First-principles data

phenacite-type LiZnAsO4, pH: 7 / a Pourbaix diagram (r2SCAN+rVV10, with tabulated energies of ions and oxides) / Gibbs free energy relative to the stable Pourbaix phases at 1.23 V and pH 7 0.10 eV atom⁻¹ / fraction of non-O, non-H atoms dissolved or released as gas at pH 7 and 1.23 V 44 % / volume ratio of oxygen-containing solid products to the parent phase at pH 7 and 1.23 V 1.1
Mg3Pd4Bi (R-3m), pH: 7 / a Pourbaix diagram (r2SCAN, with tabulated energies of ions and oxides) / Gibbs free energy relative to the stable Pourbaix phases at 1.23 V and pH 7 2.76 eV atom⁻¹ / fraction of non-O, non-H atoms dissolved or released as gas at pH 7 and 1.23 V 38 % / volume ratio of oxygen-containing solid products to the parent phase at pH 7 and 1.23 V 1.0
Li4MgZr15N20 (P4/m), pH: 7 / a Pourbaix diagram (r2SCAN, with tabulated energies of ions and oxides) / Gibbs free energy relative to the stable Pourbaix phases at 1.23 V and pH 7 3.49 eV atom⁻¹ / fraction of non-O, non-H atoms dissolved or released as gas at pH 7 and 1.23 V 62 % / volume ratio of oxygen-containing solid products to the parent phase at pH 7 and 1.23 V 1.2